DFT results

orthorhombic Sr2CdS3 (Immm) / r²SCAN0 / cell volume per atom: 25 Å^3/atom
hexagonal Pb5(PO4)3Cl (P6_3/m) / B3LYP / cell volume per atom: 16 Å^3/atom [lab value: volume = 15.09 Å³/atom (diffraction)]
tetragonal Co2Ni5Si (P4/mmm) / DFT (r2SCAN) / cell volume per atom: 11 Å^3/atom
rhombohedral TlAc2US6 (R3) / r²SCAN+rVV10 / cell volume per atom: 30 Å^3/atom
orthorhombic GdScS3 (Pnma) / DFT (r2SCAN) / cell volume per atom: 22 Å^3/atom [lab value: volume = 21.24 Å³/atom (diffraction)]
cubic Cs2SrMnBr6 (Fm-3m) / MACE-MPA-0 (machine-learned potential) / cell volume per atom: 38 Å^3/atom
tetragonal Zr4NiCo (I422) / HISS+SOC / cell volume per atom: 18 Å^3/atom
rhombohedral Sc3Ni8Zn (R3m) / DFT (r2SCAN) / cell volume per atom: 13 Å^3/atom
cubic Pt7Ni (Fm-3m), ferromagnetically ordered / AM05 / cell volume per atom: 14 Å^3/atom
monoclinic RbGeI2Br (Cm) / r²SCAN+rVV10 / cell volume per atom: 39 Å^3/atom
orthorhombic Pb3Si5 (Pmm2) / BEEF-vdW / cell volume per atom: 28 Å^3/atom
ScMo2AlC2 MAX phase / DFT (r2SCAN) / cell volume per atom: 13 Å^3/atom
rhombohedral KRb3BeP2 (R3m) / DFT (LDA) / cell volume per atom: 32 Å^3/atom
monoclinic BiNi3O6 (Pc) / r²SCAN+U+rVV10 / cell volume per atom: 10 Å^3/atom
orthorhombic Pt2Ag5Au5 (Pmma), 2/2 superlattice / DFT (PBEsol) / cell volume per atom: 16 Å^3/atom
monoclinic Dy2O3 (C2/m) / DFT (r2SCAN) / cell volume per atom: 14 Å^3/atom [lab value: Dy2O3 (Ia-3): volume = 15.01 Å³/atom (diffraction)]